Computed values

Formula, Space group, System, experimental value, Theory, Remark, VBM depth below vacuum [eV]
Cu4HfTe4 (112) surface, I-42m, "terminated by Cu over 2 Cu, Cu and 3 Te, from the bulk band edges", -, r²SCAN+rVV10, -, 5.01
CaIr2P2, P3221, "(10-10) surface, ending in half a plane of P over P and Ir, from the bulk band edges", -, HSE06, -, 5.11
antipolar orthorhombic zirconia (010) surface, -, "terminated by O over Zr, O and O, from the bulk band edges", -, HSE06, -, 8.47
cobalt phosphosulfide (100) surface, P21/c, 10.7 Å thick layer, -, HISS, -, 5.83
Mg2Si2AsP3 (30-1) surface, C2, -, -, r2SCAN, -, 5.45
Ba2NiTe3O12 (0001) surface, R-3m, -, -, r²SCAN+U, -, 4.67
SrCuSbOSe2 (10-1) surface, P21/m, "terminated by Cu over Se, from the bulk band edges", -, r2SCAN, -, 4.59
SiAsSe3 (0001) surface, R-3, -, -, r²SCAN+rVV10, -, 5.68
Sr2SmSbO6 (010) surface, P21/c, "terminated by O over O and SrO, from the bulk band edges", -, HSE06, 4f levels left out, 7.15
MgPb3S3Se (010) surface, Cm, 6.1 Å thick layer, -, HISS, -, 5.20
MgZn2Te3 (100) surface, I-4m2, 4.4 Å thick layer, -, LDA, -, 5.74
BeZnTe2 (010) surface, Pna21, 4.1 Å thick layer, -, PBEsol+U, -, 5.88
kesterite-type CZTS (110) surface, -, "terminated by CuSnS2 over S, from the bulk band edges", "Cu2ZnSnS4 (I-4): surface ionisation energy 5.28 eV (single crystal, XPS)", r2SCAN, -, 5.38
Cs3MgH5 (100) surface, I4/mcm, "terminated by Cs over 2 H, from the bulk band edges", -, HSE06, -, 3.61
SrBeF4, P21/c, "(001) surface, ending in F over F, Sr and BeF, from the bulk band edges", -, HSE06, -, 10.40
rubidium dihydrogen phosphite (010) surface, P21/c, "terminated by a half layer of H over O (out of H2O), RbO, P, O, 2 H (out of H2O), O, a half layer of H and RbO, from the bulk band edges", -, r2SCAN, -, 6.35
CaTlI3, -, "substitutional cadmium impurity at the thallium site in a sheet, substitution level 1/6", -, LDA, doubtful, 4.61
Ba2LaInTe5, Cmc21, "(010) surface, ending in Te over Te, from the bulk band edges", -, HSE06, -, 5.97
HZO (001) surface, I41md, "terminated by 2 O over HfZr, from the bulk band edges", -, r2SCAN, -, 8.26
MgBe2Se3 (33-1) surface, Cc, "terminated by Se over MgBe2Se, from the bulk band edges", -, r2SCAN, -, 6.25
cobaltite (cobalt sulfarsenide), -, "(010) facet, 16.5 Å thick layer", -, r²SCAN+rVV10, -, 5.12
AgZn2AlO4 (101) surface, I-42m, -, -, r2SCAN, -, 5.80
Cu2SiO3 (051) surface, Imm2, "terminated by a half layer of O over Cu, from the bulk band edges", -, HSE06, -, 6.82
zirconium diselenide, R-3m, "nanosheet, number of layers: 3", "ZrSe2 (P-3m1): surface ionisation energy 6.12 eV (single crystal, (001) face, photoemission)", N12-SX, -, 6.01